First-principles data

[PBEsol] CuIrW (I4mm, No. 107): V/N = 13.8 Å^3/atom
[EAM (force field)] Fe4Mo (I4/m, No. 87): V/N = 12.4 Å^3/atom
[HSE06] Al2InGd (P4/mmm, No. 123): V/N = 21.3 Å^3/atom
[r2SCAN] Pt2Ca3Sr (Pmc2_1, No. 26): V/N = 27.1 Å^3/atom
[r2SCAN+rVV10] Ba2UZnO6 (Fm-3m): V/N = 14.6 Å^3/atom
[SevenNet-0 (machine-learned potential)] NdSCl (P4/nmm, No. 129): V/N = 22.7 Å^3/atom
[r2SCAN] Ga8Fe2La (Pbam, No. 55): V/N = 16.6 Å^3/atom
[r2SCAN] NbRhRa2O6 (Fm-3m, No. 225): V/N = 13.8 Å^3/atom
[PBEsol] Cu3Sr2Ge (R-3m, No. 166): V/N = 19.1 Å^3/atom
[PBEsol] NaRb2AsCl6 (Fm-3m, No. 225): V/N = 27.5 Å^3/atom
[r2SCAN] Al4Co5Fe (P4/mmm, No. 123), pressure: 5 GPa: V/N = 11.1 Å^3/atom
[LDA] beta-SnAg8Se6 (remark: it relaxed far from the starting structure): V/N = 21.3 Å^3/atom; vs experiment: volume = 22.80 Å³/atom (diffraction)
[MS1] InTi2Si (P4/mmm, No. 123): V/N = 16.7 Å^3/atom
[r2SCAN] Co2Hf3Sc (Fd-3m, No. 227): V/N = 17.8 Å^3/atom
[r2SCAN] Sc2Zn3Ga4 (Cmce): V/N = 16.7 Å^3/atom
[r2SCAN+rVV10] NaCmTe2 (R-3m): V/N = 32.1 Å^3/atom